Calculated properties

Within r2SCAN+U, AgFe(SeO4)2 in C2/m is found to have a C44 of 25.6 GPa, a C55 of 17.9 GPa, a C66 of 32.9 GPa, a C15 of 17.8 GPa, a C25 of 15.6 GPa and a C35 of 15.4 GPa. Within r2SCAN meta-GGA, orthorhombic SSc3Se2 in Immm (remark: metallic, and in good metals electrons carry most of the heat) is found to have a K/μ of 1.81, a longitudinal elastic wave velocity (v_l) of 5.82 km/s, a transverse wave speed c_T of 3.28 km/s, an average acoustic velocity of 3.65 km/s, a Debye characteristic temperature of 404 K and a minimal lattice thermal conductivity (k_min) of 0.95 W/mK. Within r2SCAN meta-GGA, orthorhombic Bi2F11La in Ibam is found to have a V_zz(La) of 7.13 ×10²¹ V/m², an asymmetry parameter of the electric field gradient at La of 0.11, an unsigned quadrupole coupling constant (QCC) of La of 35.5 MHz, a highest pure quadrupole resonance frequency of lanthanum of 7.60 MHz, a V_zz(Bi) of -4.53 ×10²¹ V/m² and an asymmetry parameter of the electric field gradient at Bi of 0.05. rhombohedral Au2CuIn4 in R-3m was studied in GGA-PBEsol, where its softest optical mode frequency at q = 0 (negative if unstable) equals 50.02 cm⁻¹. Measurements on TiCr2 (P63/mmc) find a volume of 14.05 Å³/atom (diffraction). C14 TiCr2 in P63/mmc was studied in r2SCAN+rVV10, where its cell volume per atom equals 13.2 Å³/atom. Within GGA-PBEsol, a neutral vacancy on the Hf sublattice (VHf) in monoclinic C3HfTi5 in C2/m (cell size N_atoms = 36) is found to have a density of electronic states g(E) within roughly 0.4 eV on either side of the Fermi level of 0.754 states/eV per atom. Within r2SCAN+rVV10, tetragonal YSi2(001) on SrO(100) (remark: this method failed a lab check: work of separation) is found to have an ideal work of separation of 0.713 J/m2. Within r2SCAN meta-GGA, orthorhombic Ag2AsS3 in Imm2 is found to have a cell volume per atom of 22.4 Å³/atom. Within r2SCAN+rVV10, tetragonal Br4ORe in I4/m is found to have a V_zz(Re) of -24.4 ×10²¹ V/m², an asymmetry parameter of the electric field gradient at Re of 0.00, an unsigned quadrupole coupling constant (QCC) of Re of 1144 MHz, a highest pure quadrupole resonance frequency of rhenium of 343 MHz, a V_zz(O) of 1.18 ×10²¹ V/m² and an asymmetry parameter of the electric field gradient at O of 0.00. Within r2SCAN shifted to the HSE06 gap, tetragonal KO4Rb2Re in I-4 is found to have a long-wavelength index of refraction of 1.84, an optical permittivity ε_opt of 3.37, a refractive index at 589 nm of 1.89, a birefringence in the long-wavelength limit of 0.098, a birefringence Δn at 589 nm of 0.102 and a constringence of 20. Within r2SCAN meta-GGA, orthorhombic Ru2Si in Pnma is found to have a root-mean-square Fermi velocity of 0.31 ×10⁶ m/s, a logarithmic moment ω_ln of the Eliashberg function of 19 meV, an Allen–Dynes root-mean-square phonon frequency ω_2 of 23 meV, an electron-phonon coupling constant λ times mean square phonon energy of 250 meV², a phonon energy at 50% of the integrated e-ph coupling strength λ of 19 meV and a ħω_max of 48 meV. Measurements on Mg4Nb2O9 (P-3c1) find a formation enthalpy of -4424 kJ/mol (powder, DSC heat of reaction of MgO with Nb2O5). Within r2SCAN meta-GGA, corundum-type Mg4Nb2O9 is found to have a formation enthalpy of -3.02 eV atom⁻¹. The (011) surface of ThCu5In in Pnma was studied in r2SCAN meta-GGA, where its hydrogen adsorption energy calculated with the r²SCAN functional equals -0.63 eV, its CH3 adsorption energy (r2SCAN) equals 0.21 eV and its E_ads(H) − E_ads(CH3) (r²SCAN) equals -0.84 eV. Within r2SCAN meta-GGA, tetragonal Al2NbTa in P4/mmm is found to have an electronic density of states N(E_F) with SO coupling of 0.40 per eV per atom and a cohesive energy with SOC of 5.57 eV atom⁻¹. Within r2SCAN+rVV10, triclinic C24H40N2O4 in P-1 is found to have a CB effective mass m_e* at 10° from the a* direction of 10 m_e and an electron effective mass in a direction tilted 9 degrees from the c axis of 20 m_e. monoclinic LiNa2O6Pt2 in C2/m was studied in HSE06 hybrid DFT, where its maximum magnitude of the atomic-sphere moment μ(O) equals 0.17 μB and its maximum magnitude of the atomic-sphere moment μ(Pt) equals 0.17 μB.